Calculated properties

PbTc2O6 (space group R-3m)
functional: r2SCAN
orbital-resolved DOS at EF for Pb 6s (eV⁻¹ per Pb atom): 0.003
orbital-resolved DOS at EF for Pb 6p (eV⁻¹ per Pb atom): 0.051
orbital-resolved DOS at EF for Tc 4d (eV⁻¹ per Tc atom): 0.52
orbital-resolved DOS at EF for O 2p (eV⁻¹ per O atom): 0.10

Sr2Pb4O4Br3Cl (space group P1)
functional: r²SCAN+rVV10
electron band mass: 0.52 mₑ

TiZnGaAl (space group Pmmm)
functional: r2SCAN
elastic constant C11: 230 GPa
elastic constant C12: 66.0 GPa
elastic constant C13: 56.6 GPa
elastic constant C22: 231 GPa
elastic constant C23: 62.9 GPa
elastic constant C33: 232 GPa

LaRu2AsN (space group Cmcm)
functional: r2SCAN
volume: 16.2 Å^3/atom

CdBr2 (cadmium bromide) (space group P63mc)
functional: r²SCAN+rVV10
relaxation strain of the exfoliated layer: 0.0 %
interlayer d-spacing of the bulk: 6.28 Å
d_min (interlayer, atom to atom): 3.90 Å

TiP2 (space group I4/mcm)
functional: r2SCAN
ρλ figure of merit along the worst transport axis: 39.9 ×10⁻¹⁶ Ω m²

ScNb2Rh9 (space group P4/mmm)
functional: r2SCAN
absorption cross section per particle volume (C_abs/V) for a small sphere immersed in water, 400 to 700 nm: 7.4 μm²/μm³
absorption cross section per particle volume (C_abs/V) for a small sphere immersed in water, 700 to 1350 nm: 3.2 μm²/μm³

Ra2B5O9I (space group Pnn2), I_O, 4c site (0.06, 0.28, 0.42), most favorable growth conditions for this defect
functional: r²SCAN with HSE06 band edges
energy of formation for net charge +1 with the electron chemical potential at the VBM: 0.01 eV
energy of formation for net charge 0 with the electron chemical potential at the VBM: 3.96 eV
energy of formation for net charge -1 with the electron chemical potential at the VBM: 8.57 eV

Pb2SeTe (space group Pm), As substituting for Te (site 3 of 3), 1 in 6
functional: HSE06
calculated largest energy gap near the Fermi level: 0.530 eV
calculated energy gap between occupied and unoccupied states: 0.000 eV
expt.: undoped PbSe0.5Te0.5 (alloy, Fm-3m): band gap = 0.3 eV (300 K, optical gap)

ZrGeF6 (space group P2/c)
functional: r²SCAN+rVV10
hole effective mass at 9° from the normal to the bc plane: 1.7 mₑ
effective mass of holes at 9° to the c-axis: 3.9 mₑ
hole effective mass along b: 4.0 mₑ

Cd3BeTe4 (space group P-43m)
functional: r²SCAN+rVV10
electron effective mass for density of states calculations: 0.13 mₑ
effective density of states at the conduction band edge at room temperature: 1.2e+18 cm⁻³
ΔE to next CB: 0.80 eV
hole effective mass mh*: 0.75 mₑ
hole density-of-states effective mass: 2.7 mₑ
effective density of states in the valence band at room temperature: 1.1e+20 cm⁻³

Ca2STe (space group P4/mmm)
functional: HSE06
calculated lowest direct bandgap: 2.668 eV

MgZn5S2Se4 (space group Cm), uniaxial [001] strain of -1.5%, laterally clamped
functional: PBEsol
E_strain: 1.887 meV/atom
uniaxial stress (tension positive): -1.857 GPa

HfRuTe (space group F-43m)
functional: r²SCAN + SOC
spin-orbit split-off energy: 0.064 eV
magnitude of the valence-band spin splitting: 9 meV
energy separation of the spin-split conduction bands: 0.00 meV

Na2AcTcN4 (space group Pmn21)
functional: r2SCAN
Bader partial charge averaged over Na sites: 0.85 e
Bader partial charge averaged over Ac sites: 2.10 e
Bader partial charge averaged over Tc sites: 1.95 e
Bader partial charge averaged over N sites: -1.44 e

α-BeH2 (space group Ibam)
functional: r²SCANh
net spin moment: 0.00 μB per atom